Calculated properties

At the PBE level, TiIrCoAl (P4mm) shows an average volume per atom of 14 A^3/atom.

At the r²SCAN level, ThRhAl (#62) shows an average volume per atom of 21 A^3/atom.

According to r²SCAN, NiVO3 (#107) has an average volume per atom of 14 A^3/atom.

At the PBEsol level, wurtzite SiGe (#186) (+3.6% biaxial strain in the (0001) plane) shows an average volume per atom of 22 A^3/atom.

At the MACE-MPA-0 (machine-learned potential) level, rock-salt TaC (#225) shows an average volume per atom of 11 A^3/atom. When it is measured, the volume is 11.04 Å³/atom (diffraction).

At the PBE level, fluorite-type PtSn2 (Fm-3m) shows an average volume per atom of 24 A^3/atom. As measured, PtSn2 (Fm-3m) has a volume of 22.25 Å³/atom (diffraction).

At the PBE level, TmAuSi (#194) shows an average volume per atom of 20 A^3/atom.

According to r2SCAN+rVV10, NiFeO2(OH)2 (#1) has an average volume per atom of 9 A^3/atom.

At the PBE level, Pt2NiPdSi4 (#6) (1 + 1 superlattice) shows an average volume per atom of 15 A^3/atom.

At the r²SCAN level, Ta2W3N4 (#194) shows an average volume per atom of 11 A^3/atom.

According to PBE+D3(BJ), In6Se3TeS2 (#8) has an average volume per atom of 29 A^3/atom.

At the r²SCAN level, Mn3ScN3 (Cmcm) shows an average volume per atom of 11 A^3/atom.

At the PBEsol level, CdTe (-2% biaxial strain in the (001) plane) shows an average volume per atom of 34 A^3/atom. Measurements on unstrained CdTe (F-43m) find a volume of 34.01 Å³/atom (diffraction).

According to SevenNet-0 (machine-learned potential), HfGeSi2O8 (#5) has an average volume per atom of 19 A^3/atom.

At the r²SCAN level, CuZnSTe (#160) shows an average volume per atom of 22 A^3/atom.

According to HSEsol, Li2CdSiS4 (#121) has an average volume per atom of 20 A^3/atom.

At the PET-OMat-S+D3(BJ) (machine-learned potential) level, CaMg2N2 (#164) (-1.6% biaxial strain in the (0001) plane) shows an average volume per atom of 13 A^3/atom.

At the r²SCAN level, Cs2NaLaSb2 (#115) shows an average volume per atom of 44 A^3/atom.

At the PET-OMat-S+D3(BJ) (machine-learned potential) level, hexagonal La2O2S (P-3m1) shows an average volume per atom of 19 A^3/atom. Measurements on La2O2S (P-3m1) find a volume of 19.70 Å³/atom (diffraction).

According to PET-OMAD-S (machine-learned potential), antifluorite K2Se has an average volume per atom of 37 A^3/atom. When it is measured, the volume is 37.69 Å³/atom (diffraction).

According to r²SCAN, Cs2SiSe4 (C2/m) has an average volume per atom of 37 A^3/atom. In the lab, it shows a volume of 35.12 Å³/atom (298 K, diffraction).

According to r2SCAN+rVV10, Na2GeS3 (Cmc21) has an average volume per atom of 25 A^3/atom.

At the r²SCAN level, Ti2HgN (#194) shows an average volume per atom of 14 A^3/atom.

At the r2SCAN+D4 level, Si2H6Te (#34) shows an average volume per atom of 17 A^3/atom.

At the PBEsol level, MoP (P-6m2) (-0.5% uniaxial strain along [11-20]) shows an average volume per atom of 14 A^3/atom. Experiment gives unstrained MoP (P-6m2) a volume of 14.35 Å³/atom (diffraction).

At the r²SCAN level, RaNbO3 (P63/mmc) shows an average volume per atom of 15 A^3/atom.

At the r2SCANh level, bronze-phase TiO2 shows an average volume per atom of 12 A^3/atom. Experiment gives TiO2 (P42/mnm) a volume of 10.41 Å³/atom (diffraction).

According to vdW-DF-cx, zinc-blende InP (F-43m) (at 1 GPa) has an average volume per atom of 26 A^3/atom. When InP (F-43m) at ambient pressure is measured, the volume is 25.03 Å³/atom (diffraction).

According to r²SCAN, CsFe2As2 (#139) has an average volume per atom of 24 A^3/atom.

At the r²SCAN level, Mg2Zn3Si (P63/mmc) shows an average volume per atom of 16 A^3/atom.

At the r2SCAN+rVV10 level, KBaAu2Sb2 (#164) shows an average volume per atom of 31 A^3/atom.

According to PBEsol, AlB2-type YB2 (P6/mmm) has an average volume per atom of 12 A^3/atom. Experimentally, YB2 (P6/mmm) has a volume of 11.98 Å³/atom (diffraction).